DFT results

[RPBE] rock salt CeN: formation energy = -1.34 eV per atom [experiment: formation enthalpy -78.2 kcal/mol (298 K)]
[r²SCAN] AgSc(TeO3)2 (P-3): formation energy = -1.58 eV per atom
[r²SCAN] EuGa4 (I4/mmm): formation energy = -0.50 eV per atom
[vdW-DF2] chalcopyrite AgGaS2 (I-42d): formation energy = -0.57 eV per atom [experiment: formation enthalpy -302.8 kJ/mol (298 K, EMF)]
[N12] SrSb3 (strontium antimonide) (C2/m): formation energy = -0.35 eV per atom
[r²SCAN] InGeTe3 (P21/m) (remark: doubtful: it includes the strain energy of another functional's geometry): formation energy = -0.15 eV per atom
[optB86b-vdW] wurtzite CuH: formation energy = 0.14 eV per atom [experiment: formation enthalpy 5.1 kcal/mol (298 K)]
[r2SCAN+U] In3UBr6 (P21/c): formation energy = -1.16 eV per atom
[r2SCAN+rVV10] CoPtO2 (cobalt platinum oxide) (R-3m): formation energy = -1.12 eV per atom
[r²SCAN] UNiGe (uranium nickel germanide) (Pnma): formation energy = -0.52 eV per atom
[HSE] HfTaMoS6 (R3) (remark: doubtful: it includes the strain energy of another functional's geometry): formation energy = -1.18 eV per atom
[HSE] weberite Pb2Sb2O7 (Ima2): formation energy = -1.32 eV per atom
[r²SCAN] Dy3AsS2 (Immm): formation energy = -2.15 eV per atom
[r2SCAN+U] CoF3 (cobalt fluoride) (C222): formation energy = -2.11 eV per atom [experiment: CoF3 (R-3c): formation enthalpy -187 kcal/mol (single crystal, 298 K)]
[r²SCAN] Sc-Ti-Pd-Pt compound ScTiPdPt (F-43m): formation energy = -0.87 eV per atom
[r²SCAN] Sc2RuAl4Ge2 (scandium ruthenium aluminum germanide) (I4/mmm): formation energy = -0.67 eV per atom
[BEEF-vdW] Ru-Co-Ni-Ag compound Ru2Co3Ni5Ag6 (P1) (remark: doubtful: it includes the strain energy of another functional's geometry): formation energy = 0.35 eV per atom
[r²SCAN] Li2PdIn (F-43m): formation energy = -0.52 eV per atom
[r²SCAN] Y-Pt-Al compound YPt2Al3 (C2/m): formation energy = -1.11 eV per atom
[MACE-MPA-0 (machine-learned potential)] Li-Mg-Ir-Sn compound LiMgIr4Sn4 (P21/m), SL with (m, n) = (2, 2): formation energy = -0.31 eV per atom
[r2SCAN+SOC] Ge4Si7C (P3m1): formation energy = 0.22 eV per atom
[r2SCAN+rVV10] W2MoTe2Se4 (P3m1): formation energy = -0.47 eV per atom
[r²SCAN] SrPdPtP (strontium palladium platinum phosphide) (Imm2): formation energy = -0.93 eV per atom
[r2SCAN+rVV10] InSe (indium selenide) (Pmmn): formation energy = -0.58 eV per atom [experiment: InSe (R3m): formation enthalpy -118 kJ/mol, or -0.611 eV per atom (at 298 K)]